[r²SCAN] Zr8C5N3 (space group R-3m, #166), (0001) slab, terminated by a half layer of Zr over 4 C: workfunction = 2.9 eV
[r²SCAN] AgGaAl4S8 (space group P-42m): average on-site IFC (Ag) = 51 N/m, average on-site IFC (Ga) = 188 N/m, average on-site IFC (Al) = 201 N/m, average on-site IFC (S) = 158 N/m
[r²SCAN+rVV10] Rb2MgBr4 (space group P21/m): convex hull distance ΔE_hull = 23 meV/atom, energy of cohesion = 3.21 eV/atom, density = 3.44 g/cc
[PET-MAD-S 1.6 (machine-learned potential)] Rb2CuAuC4 (space group P4/mmm, #123), superlattice with a 3 + 3 repeat: formation enthalpy = 0.1 eV/atom
[r²SCAN] BaSr3Mg4 (space group P4/mmm, #123) (remark: metallic, and in good metals electrons carry most of the heat): Pugh's ratio B/G = 1.70, speed of sound (longitudinal) = 3.57 km s⁻¹, transverse sound velocity = 2.05 km s⁻¹, average acoustic velocity = 2.28 km s⁻¹, characteristic Debye temperature Θ = 201 K, minimum lattice thermal conductivity = 0.38 W m-1 K-1
[r²SCAN with spin–orbit coupling] AgNbO(SeO3)2 (space group Cmcm, #63), conduction electrons: largest ratio of power factor to scattering time at 300 K = 15 ×10¹⁰ W/(m K² s), largest ratio of power factor to scattering time at 600 K = 30 ×10¹⁰ W/(m K² s), largest ratio of power factor to scattering time at 900 K = 45 ×10¹⁰ W/(m K² s)
[r²SCAN] BaIn7 (space group P4/mmm, #123): mean Bader effective charge Q_B of Ba = 1.29 e, mean Bader effective charge Q_B of In = -0.18 e
[r²SCAN] ScRu (space group Imma, #74): formation enthalpy = -0.5 eV/atom; vs expt.: ScRu (Pm-3m): formation enthalpy -89 kJ/mol (by direct synthesis calorimetry)
[HSE06] low quartz (SiO2), vacancy-zirconium pair (V_Si–Zr_Si) (remark: Zr_Si–v_Si(-4) can rearrange into a lower defect; Zr_Si–v_Si(-4) has rearranged away from the named sites; Zr_Si–v_Si(-4) may not be converged; Zr_Si–v_Si can rearrange into a lower defect; shallow levels aren't counted): lowest charge at which the defect is stable = -4 e
[r²SCAN] La6Co2Cu (space group Immm): electron occupation of the 3d subshell per copper atom = 9.7, occupied Cu 3d band centre relative to E_F = -2.86 eV
[r²SCAN] L12 ScIr3 (space group Pm-3m, #221): density = 17.16 g/cc, mean distance to the closest neighbouring atom = 2.771 angstrom, cell parameter a = 3.918 angstrom, ⟨d⟩ from the Sc site to its 12 NNs = 2.771 angstrom
[CAM-B3LYP] LaO2 (space group Immm, #71): calculated electronic band gap = 7.8 eV
[r²SCAN+U shifted to the HSE06 gap] Fe4OF6 (space group P-1, #2): absorption threshold for vertical transitions at α = 1 μm⁻¹ = 4.18 eV, calculated absorption onset energy minus bandgap = 1.08 eV, absorption threshold for vertical transitions at α = 10 μm⁻¹ = 5.43 eV, absorption coefficient at 589 nm from direct transitions = 0.00 per μm, maximum theoretical PV efficiency for a 0.5-micrometer-thick absorber (direct absorption only) = 0.2 %
[r²SCAN+rVV10] YSb2 (space group Pnma, #62): volume per atom = 27 Å3/atom
[PBEsol] Sc4AsSb3 (space group Cmmm, #65), neutral hydrogen interstitial, 32 atoms/cell (remark: doubtful: the average over energy may be far from the value at the Fermi level itself, and can even change the other way): density of states within about 0.4 eV of the Fermi energy = 0.243 states/eV per atom
[HSE06 with spin–orbit coupling] In0.375Al0.4375Ga0.1875As/In0.125Ga0.875As0.8125Sb0.1875 heterojunction, (001) orientation, at the in-plane lattice constant of InP: E_c(In0.125Ga0.875As0.8125Sb0.1875) - E_c(In0.375Al0.4375Ga0.1875As) = -0.258 eV, E_v(In0.375Al0.4375Ga0.1875As) - E_v(In0.125Ga0.875As0.8125Sb0.1875) = -0.433 eV, calculated energy gap of In0.375Al0.4375Ga0.1875As = 1.276 eV, calculated energy gap of In0.125Ga0.875As0.8125Sb0.1875 = 0.585 eV
[r²SCAN] BaScF5 (space group C2/c), (111) surface: surface energy γ = 0.3 J m⁻²
[r²SCAN] V2FeCoIr2Al2 (space group P-4m2, #115): magnetic moment = 0.1 Bohr magnetons per atom
[r²SCAN+rVV10 and r²SCAN] InGeSe3 (space group P-31m, #162): peak center of the strongest Raman line = 154 cm⁻¹, Raman peak area percent (strongest line) = 51, scattering efficiency of the strongest Raman-active phonon = 6200 ×10⁻⁹ per cm per sr, differential Raman cross section per unit volume summed over all lines = 12000 ×10⁻⁹ per cm per sr, directionally averaged high-frequency permittivity = 8.20
[r²SCAN] Tm2AlSi2 (space group Immm, #71): formation enthalpy = -0.8 eV/atom
[r²SCAN] WRh2Zn (space group Fm-3m, #225): density = 13.23 g/cc, energy relative to the most stable decomposition products = 242 meV/atom, energy of cohesion = 5.19 eV/atom, electronic density of states at the Fermi level N(E_F) = 1.09 per eV per atom
[rVV10] Hf2TiS6 (space group P-3m1, #164): lowest zone-centre optic mode frequency (negative when imaginary) = -50.05 cm⁻¹
[r²SCAN] AuInGa2 (space group R3m, #160): optical dielectric constant (real part, 633 nm) = -27, imaginary dielectric function ε_2(633 nm) = 20
[r²SCAN+U+rVV10] MnZrCl6 (space group R-3, #148): magnetic moment = 0.0 Bohr magnetons per atom
[r²SCAN] Pd2Pt5B2 (space group P-1, #2): electron occupation of the 4d subshell per palladium atom = 9.2, occupied Pd 4d band centre relative to E_F = -2.89 eV, electron occupation of the 5d subshell per platinum atom = 8.9, occupied Pt 5d band centre relative to E_F = -3.52 eV, electron occupation of the 2p subshell per boron atom = 2.4, occupied B 2p band centre relative to E_F = -5.35 eV
[PBEsol] Cu2ScAlS3Se (space group P1, #1): lowest zone-centre optic mode frequency (negative when imaginary) = 63.05 cm⁻¹, average electronic part of the relative permittivity = 8.455, long-wavelength index of refraction (isotropic average) = 2.908
[r²SCAN] CuSnF6 (space group P-1, #2): dν/dP of the highest-wavenumber mode = 0.1 cm-1/GPa, mode Grüneisen parameter γ of the highest optical phonon = 0.00, lowest Grüneisen parameter among modes from 50 cm-1 upward = -0.3, modulus of volume elasticity = 23 GPa
[r²SCAN+rVV10 shifted to the HSE06 gap] KErSnBr6 (space group P312, #149) (remark: 4f levels left out): absorption threshold for vertical transitions at α = 1 μm⁻¹ = 4.28 eV, calculated absorption onset energy minus bandgap = 0.01 eV, absorption threshold for vertical transitions at α = 10 μm⁻¹ = 4.37 eV, absorption coefficient at 589 nm from direct transitions = 0.00 per μm, maximum theoretical PV efficiency for a 0.5-micrometer-thick absorber (direct absorption only) = 0.0 %
[HSE06 with spin–orbit coupling] AgCuAl2O4 (space group P-6m2, #187), conduction electrons: Seebeck coefficient (1e+18 cm⁻³ doping, 600 K) = -579 uV/K, Seebeck coefficient (1e+19 cm⁻³ doping, 600 K) = -382 uV/K, Seebeck coefficient (1e+20 cm⁻³ doping, 600 K) = -193 uV/K, Seebeck coefficient (1e+21 cm⁻³ doping, 600 K) = -45 uV/K
[r²SCAN+rVV10] VN(100) (Fm-3m)/MgI2(0001) (P-3m1) (remark: this method failed a lab check: work of separation): W_sep = 0.32 J m⁻²
[r²SCAN+U] RbVF4 (space group Cmmm, #65): magnetic moment = 0.0 Bohr magnetons per atom
[HSE06] MgNb4VO12 (space group P1, #1): magnitude of the largest V magnetic moment within atomic spheres = 2.07 Bohr magnetons